Computed values

1. TmPt2Si (Pnma, #62): r²SCAN relative increase in electrical resistivity with temperature at 300 K 0.36 % per K, 77 K resistivity 10 micro-ohm cm, 8 nm wire resistivity at 300 K along the best of three axes 65 micro-ohm cm, electronic mean free path λ at T = 300 K weighted by contribution to the current 4.7 nm, Drude momentum relaxation time at 300 K 10 fs, κ_el at 300 K from the Wiedemann–Franz relation 14 W/(m·K)
2. Ag2CdSiSe3S (Cm), N on Se's site, site 4b at 0.12 0.22 0.72, in the growth that favours it most: r²SCAN+rVV10 with HSE06 band edges defect formation energy E^f for a mid-gap Fermi level 2.63 eV
3. Mg2Al2Se5 (P-3m1, #164): a hybrid's calculation of manganese's light (HSE06 ΔSCF on r²SCAN+U's structure, scaled to measurement) Mn²⁺ photoluminescence (PL) energy 1.739 eV
4. Y3Co2Ge3 (Cmcm, #63): r²SCAN average volume per atom 19.1 A^3/atom